Simulation summary

CaIr2 (P63/mmc)
functional: r2SCAN meta-GGA
mean Bader charge (Ca): 1.37 e
mean Bader charge (Ir): -0.68 e

monoclinic Mo4V5CrCo2 (C2/m, #12)
functional: r2SCAN meta-GGA
bulk modulus: 244 GPa

orthorhombic LiUTiS4 (Imma, #74)
functional: r2SCAN meta-GGA
mean Bader basin volume (Li): 4.0 Å³
mean Bader basin volume (U): 19.5 Å³
mean Bader basin volume (Ti): 9.8 Å³
mean Bader basin volume (S): 30.0 Å³

Er2Pd2Pb (P4/mbm)
functional: r2SCAN meta-GGA
absorption of a small sphere in water (400 to 700 nm): 16 μm²/μm³
absorption of a small sphere in water (700 to 1350 nm): 5.7 μm²/μm³

monoclinic C2H8N6NiS2 (P2_1/c, #14)
functional: r²SCAN+rVV10
electron mass (at 10° from [10−1]): 2.9 m_e
electron mass (at 15° from [101]): 4.8 m_e
electron mass (along b): 9.5 m_e

orthorhombic CuSO4 (Pban, #50)
functional: r²SCAN+U+rVV10
volume: 11.4 Å³/atom
observed: CuSO4 (Pnma): volume 11.36 Å³/atom (diffraction)

tetragonal CaPt3As (I4mm, #107)
functional: r2SCAN meta-GGA
remark: metallic, and in good metals electrons carry most of the heat
bulk over shear modulus: 3.16
longitudinal sound speed: 4.06 km/s
transverse sound speed: 1.91 km/s
mean sound speed: 2.15 km/s
Debye temperature: 243 K
minimum lattice thermal conductivity: 0.63 W/(m K)

Co4MgIn3 (P4/mmm)
functional: OFR2
remark: doubtful: it includes the strain energy of another functional's geometry
energy of formation: 0.13 eV/atom

tetragonal Na2SrV4O12 (P4/nbm, #125), evaluated at temperature T = 300 K
functional: r2SCAN meta-GGA
cubic forces at classical thermal displacements percent of harmonic: 15
four phonon percent of heat carrying phonons scattering: 21
tunnelling percent of conductivity: 27

hexagonal TiMnSn4 (P6_222, #180)
functional: r2SCAN meta-GGA
volume: 21.9 Å³/atom

monoclinic Eu(NO3)3 (P2_1/c, #14)
functional: r²SCAN+rVV10
volume: 12.8 Å³/atom

triclinic SrCd2ZnF8 (P-1, #2)
functional: r2SCAN meta-GGA
volume: 13.4 Å³/atom